DFT results

Q: What does DFT-PBEsol give for CrOs₃ in Pmmn?
A: The density is 19.43 g/cm³, the mean distance to the nearest neighbour is 2.617 Å, the lattice constant a is 4.247 Å, the lattice constant b is 5.376 Å, the lattice constant c is 4.661 Å and the mean distance from the Os site to its 12 nearest neighbours is 2.661 Å.

Q: What does r2SCAN+rVV10 give for La₆As₃P₂Se in C2/m?
A: The permittivity at 633 nm (ε1) is 9.1 and the permittivity at 633 nm (ε2) is 7.3.

Task: estimate the mBEEF result for ZrTi3N2 in Amm2.
Answer: formation energy -1.33 eV/atom

Q: What does AM05+SOC give for Ba₂Fe₂O₅ in P4/mmm (remark: not the ground state)?
A: The computed band gap is 0.00 eV.

Q: What does DFT-r2SCAN give for Y₂AlSi in Amm2?
A: The log moment slope with log volume is -0.38 and the hydrostatic bulk modulus is 78.4 GPa.

Q: What does DFT-r2SCAN give for CaMg2Au2Ga2 in R-3m?
A: The colour CIELAB (L*) is 75, the colour CIELAB (a*) is 13, the colour CIELAB (b*) is 8 and the colour CIELAB (C*) is 16.

Q: What does r2SCAN with hybrid band edges give for amorphous NbTbO4 on GaN (remark: a learned potential made the glass; 4f levels left out)?
A: The hole barrier is 1.337 eV.

Task: estimate the r2SCAN+rVV10 result for AlPoBr in P2₁/c (T = 600 K).
Answer: lattice thermal conductivity 0.51 W/(m K), isotopically pure lattice thermal conductivity 0.51 W/(m K), lattice thermal conductivity in 100 nm grains 0.46 W/(m K), lattice thermal diffusivity 0.42 mm²/s, isochoric heat capacity 1.21 MJ/(m³ K) and heat capacity weighted anharmonic linewidth percent of frequency 5.1

Task: estimate the r2SCAN + spin-orbit coupling result for Mg₃BN₃ in P4/mmm (remark: The undoped crystal's own electrons and holes change the coefficient by 10 μV/K or more up to 10¹⁸ per cm³ at 600 K and up to 10¹⁹ at 900 K, and the second set's often at heavier doping and lower temperature too. Those values, of which some even have their sign reversed, hang on the gap, and on giving electrons and holes the same relaxation time. r2SCAN usually makes a gap too narrow. HSE06 gives these bands a gap of 1.26 eV).
Answer: undoped conductivity over relaxation time (600 K) 0.021 ×10¹⁸ per Ω m s and undoped conductivity over relaxation time (900 K) 0.29 ×10¹⁸ per Ω m s

Measurements on GeTe (amorphous) find an optical gap of 0.7 eV (298 K, Tauc extrapolation, optical absorption).
Task: estimate the DFT-HSE06 result for gamma-GeTe in Pnma.
Answer: computed band gap 0.58 eV

Task: estimate the DFT-r2SCAN result for Mn₂Pd₆Sb in C2/m.
Answer: states at the Fermi level per eV per atom of its element (Mn 3d) 0.23, states at the Fermi level per eV per atom of its element (Pd 4d) 0.44, states at the Fermi level per eV per atom of its element (Sb 5s) 0.091 and states at the Fermi level per eV per atom of its element (Sb 5p) 0.73

Q: What does DFT-r2SCAN give for BaCa₂MgAu₄ in R3̄m?
A: The nearest neighbours (Mg–Au) is 2.75 Å, the nearest neighbours (Ca–Au) is 2.96 Å and the nearest neighbours (Ba–Au) is 3.49 Å.

Measurements on KSr(CO3)F (P-6m2) find an optical gap of 6.36 eV (single crystal, UV transmission cut-off wavelength).
Q: What does DFT-HSE06 give for KSr(CO3)F in P-6m2?
A: The computed band gap is 5.91 eV.

Q: What does DFT-r2SCAN give for ZnGeF₆ in Fm3̄m?
A: The electrons per atom (filled shells, Zn 3d) is 9.9, the band centre from the valence band top (filled shells, Zn 3d) is -2.12 eV, the electrons per atom (filled shells, Ge 4s) is 0.5, the band centre from the valence band top (filled shells, Ge 4s) is -7.40 eV, the electrons per atom (filled shells, Ge 4p) is 0.7 and the band centre from the valence band top (filled shells, Ge 4p) is -4.15 eV.

Task: estimate the DFT-r2SCAN result for CaYCu2Ga4 in Amm2.
Answer: absorption of a small sphere in water (400 to 700 nm) 14 μm²/μm³ and absorption of a small sphere in water (700 to 1350 nm) 4.2 μm²/μm³

Task: estimate the DFT (LDA) result for Sc₂S₃ in C2/m (under uniaxial strain of -1.5% in the [010] direction).
Answer: energy relative to the unstrained cell 1.772 meV/atom and uniaxial stress, positive in tension -1.926 GPa

Q: What does r2SCAN+U+rVV10 give for Na2MnCl4 in Cmmm?
A: The nearest neighbours (Mn–Cl) is 2.54 Å and the nearest neighbours (Na–Cl) is 2.75 Å.

Task: estimate the DFT-r2SCAN result for Zr₂Ti₅Co₂Rh in P4/mbm.
Answer: magnetic moment 0.00 μB/atom

Q: What does DFT-r2SCAN give for cotunnite HfO₂?
A: The specific heat at 300 K is 0.270 J/(g K).

Q: What does DFT-PBEsol give for Li2BaSiSTe3 in Cm?
A: The mean distance from Te to its nearest neighbour is 2.515 Å.

Q: What does r2SCAN+rVV10 give for an Os(0001)/ReB₂(112̄0) (rhenium diboride type) stack?
A: The work of separation is 5.53 J/m², the work of adhesion (at most twice the metal's surface energy) is 5.53 J/m², the contact angle is 59 degrees and the spacing is 1.86 Å.

Q: What does DFT-r2SCAN give for La₄IrPtAu₂ in P2/m?
A: The reflectance (450 nm) is 29 %, the reflectance (550 nm) is 73 %, the reflectance (633 nm) is 77 % and the reflectance (650 nm) is 76 %.

Task: estimate the r2SCAN+rVV10 result for Na₂AgBiBr₆ in R3.
Answer: distance to the next valence band 0.30 eV

Task: estimate the DFT-r2SCAN result for Ti₄Pd₃Cu₂ in C2/m.
Answer: mean Bader basin volume (Ti) 10.9 Å³, mean Bader basin volume (Pd) 19.6 Å³ and mean Bader basin volume (Cu) 15.3 Å³